Computed values

## monoclinic bismuth scandium molybdenum oxide Bi3ScMo2O12 in C2/c
r²SCAN results
effective mass of electrons: 3.50 m_0

## rhombohedral potassium indium bismuth iodide K2InBiI6 in R-3
PET-MAD-S 1.6+D3(BJ) (machine-learned potential) results
stiffness matrix element C44: 7.02 GPa
VRH Poisson's ratio: 0.348
longitudinal sound speed in the polycrystalline material: 2.194 km s⁻¹
transverse elastic wave velocity in the polycrystal: 1.060 km s⁻¹
elastic-constant Debye temperature TD: 99.39 K

## monoclinic LiSbTe3O12 in P2
r2SCAN shifted to the HSE06 gap results
refractive index (589 nm, nearly ⊥ bc plane): 1.89
index of refraction along b at a wavelength of 589 nm: 1.94
refractive index at 589 nm at 7° to the c axis: 1.97

## orthorhombic PdPt5 intermetallic in Cmmm
r²SCAN results
shear modulus: 52.3 GPa
tensile modulus: 147 GPa
Poisson's ratio: 0.40
volumetric mass density: 19.4 g/cm3
inverse volume compressibility: 246 GPa
universal anisotropy: 38

## Sr3Ta6Si4O26 in P-62m, Ta on Si's site
r2SCAN with HSE06 band edges results
remark: further charges may be stable
zero-phonon line for hole capture in charge state 0: 4.50 eV
relaxation energy for hole capture in charge state 0: 1.77 eV
mean phonon energy Eph for capture of a hole by the 0 charge state: 61 meV
Huang–Rhys factor (lower bound) for hole capture in the 0 charge state: 29.0
classical energy barrier for hole capture by multiphonon emission at charge 0: 1.06 eV
peak photon energy emitted if hole capture by the 0 charge state is radiative: 2.73 eV

## Mo8P5 in Pm
r²SCAN results
heat of formation: -0.52 eV/atom

## L10 iron palladium
r²SCAN results
local magnetic moment on Fe: 3.26 μ_B
local magnetic moment on Pd: 0.37 μ_B
experiment: ordered moment 3.01 μB (for Fe, extrapolated from room temperature to 0 K, by neutron diffraction), ordered moment 0.3 μB (for Pd, extrapolated from room temperature to 0 K, by neutron diffraction)

## Cu4PdAl5O10 in C2/m
PBEsol+DMFT at 600 K results
share of the density of states projected onto magnetic ions at the poorer gap edge in dynamical mean-field theory (0 if there is no gap or a wide band sets it): 0.00 %

## MnP-type palladium monosilicide, uniaxial strain ∥ [010]: +2.25%
revTPSS results
near-Fermi-level density of states (DOS, window half-width ≈ 0.2 eV): 0.233 states/eV per atom

## orthorhombic Sr3SiP4 in Pnma
r2SCAN+SOC results
r2SCAN-calculated gap including spin-orbit effects: 1.58 eV

## monoclinic (H3O)CF3SO3 in P21/c
r2SCAN+rVV10 results
energy above the hull (EAH): 108 meV/atom
atomization energy per atom: 4.02 eV/atom
volumetric mass density: 2.18 g/cm3

## Sn (110)/tetragonal PbTiO3 (100) interface
r2SCAN+rVV10 results
shortest nearest-neighbor distance across the interface: 2.13 Å
interface dipole barrier: 0.33 eV